Calculated properties

According to r²SCAN+rVV10, Ca5Mn3O8 (F222) has an energy of formation of -2.74 eV/atom. According to rev-vdW-DF2, ThRh2Si2 (I4/mmm) has an energy of formation of -1.08 eV/atom. Experimentally, ZnSe (F-43m) has a band gap of 2.7 eV (p-type). According to r2SCAN meta-GGA, zinc-blende ZnSe (F-43m) (under biaxial strain of +2% in the (001) plane) has a computed band gap of 1.69 eV. In the lab, CdTe (F-43m) at ambient pressure shows a highest zone-centre phonon of 141 cm⁻¹ (Raman scattering). At the DFT (PBEsol) level, zinc-blende CdTe (at a pressure of 1.5 GPa) (remark: without LO-TO splitting) shows a top optical phonon of 150 cm-1. According to r2SCAN meta-GGA, Sr4PtO6 (R-3c) has a net moment of 0.00 μB/atom. According to DFT (PBE), Al5In3O12 (P1) has a volume of 9.8 Å³/atom. According to DFT (PBEsol), Ta3NbC4 (Pm-3m) has a lowest optical phonon at the zone centre (negative if imaginary) of 151.8 cm⁻¹. According to HSEsol, CsLiCaTe2 (I-4m2) has a net moment of 0.00 μB/atom.